First-principles data

With r2SCAN+rVV10, we obtain for the cadmium zinc telluride CdZn2Te3 (Cc) a shear modulus of 20 GPa and a Young's modulus of 54 GPa.
Calculations on Rh6ZnP4 (P-6m2) with r2SCAN yield a shear modulus of 66.8 GPa, a Young's modulus of 182 GPa, a Poisson ratio of 0.36, a density of 8.97 g/cm³, a hydrostatic bulk modulus of 220 GPa and a universal anisotropy index of 0.17.
With r2SCAN, we obtain for ordered YCuSn0.5Ge0.5 (P3m1) a shear modulus of 57.1 GPa, a Young's modulus of 141 GPa, a Poisson ratio of 0.24, a density of 6.81 g/cm³, a hydrostatic bulk modulus of 87.5 GPa and a universal anisotropy index of 0.35.
Calculations on intermetallic Ti3Cu (P4/mmm) with r2SCAN yield a shear modulus of 56.3 GPa, a Young's modulus of 147 GPa, a Poisson ratio of 0.31, a density of 5.48 g/cm³, a hydrostatic bulk modulus of 126 GPa and a universal anisotropy index of 0.72.
Calculations on Hf4C3N (Pm-3m) with r2SCAN yield a shear modulus of 207 GPa, a Young's modulus of 489 GPa, a Poisson ratio of 0.18, a density of 12.9 g/cm³, a hydrostatic bulk modulus of 257 GPa and a universal anisotropy index of 0.01.
With r2SCAN, we obtain for intermetallic Ba3Sr2InAl5 (P-6m2) a shear modulus of 19.2 GPa, a Young's modulus of 47.8 GPa, a Poisson ratio of 0.24, a density of 4.01 g/cm³, a hydrostatic bulk modulus of 31.1 GPa and a universal anisotropy index of 0.02.
As measured, ZrTiCN (alloy, Fm-3m) has a Young's modulus of 430 GPa (sound velocity). With r2SCAN, we obtain for ZrTiCN (R3m) a shear modulus of 183 GPa and a Young's modulus of 443 GPa.
With r2SCAN, we obtain for intermetallic VRhIrZn (Pmm2) a shear modulus of 89.3 GPa, a Young's modulus of 238 GPa, a Poisson ratio of 0.33, a density of 12.6 g/cm³, a hydrostatic bulk modulus of 234 GPa and a universal anisotropy index of 1.3.
With r2SCAN+rVV10, we obtain for C8H16N2O12Se2V2 (P-1) a shear modulus of 11.5 GPa, a Young's modulus of 30.1 GPa, a Poisson ratio of 0.31, a density of 2.41 g/cm³, a hydrostatic bulk modulus of 23.3 GPa and a universal anisotropy index of 3.3.
As measured, FeSb3 (Im-3) has a bulk modulus of 86 GPa (skutterudite (CoAs3 type), powder, high-pressure XRD). Calculations on FeSb3 skutterudite with r2SCAN yield a shear modulus of 50.9 GPa, a Young's modulus of 123 GPa, a Poisson ratio of 0.21, a density of 7.18 g/cm³, a hydrostatic bulk modulus of 71.6 GPa and a universal anisotropy index of 0.23.
With r2SCAN, we obtain for intermetallic Ti6AuSn (Pm-3) a shear modulus of 75.4 GPa, a Young's modulus of 189 GPa, a Poisson ratio of 0.26, a density of 7.31 g/cm³, a hydrostatic bulk modulus of 129 GPa and a universal anisotropy index of 0.07.
With r2SCAN, we obtain for intermetallic ScV4Ru5 (P4/mmm) a shear modulus of 96.6 GPa, a Young's modulus of 253 GPa, a Poisson ratio of 0.31, a density of 8.97 g/cm³, a hydrostatic bulk modulus of 224 GPa and a universal anisotropy index of 0.02.
With r2SCAN+rVV10, we obtain for the barium lanthanum indium selenide Ba2LaInSe5 (Cmc21) a shear modulus of 20.6 GPa, a Young's modulus of 52.3 GPa, a Poisson ratio of 0.27, a density of 5.52 g/cm³, a hydrostatic bulk modulus of 37.0 GPa and a universal anisotropy index of 0.77.
In the lab, TlI (Cmcm) shows a bulk modulus of 17.1 GPa. In the lab, TlI (phase not stated) shows a density of 7.1 g/cm³ (one of two forms listed, form not named). Calculations on rock salt TlI with r2SCAN+rVV10 yield a shear modulus of 6.8 GPa, a Young's modulus of 18.1 GPa, a Poisson ratio of 0.34, a density of 6.55 g/cm³, a hydrostatic bulk modulus of 18.5 GPa and a universal anisotropy index of 11.
With r2SCAN+rVV10, we obtain for SiTe (R3m) a shear modulus of 39 GPa and a Young's modulus of 89 GPa.
Calculations on intermetallic LaFeGa6 (P4/mmm) with r2SCAN yield a shear modulus of 29.6 GPa, a Young's modulus of 79.4 GPa, a Poisson ratio of 0.34, a density of 6.87 g/cm³, a hydrostatic bulk modulus of 83.1 GPa and a universal anisotropy index of 0.19.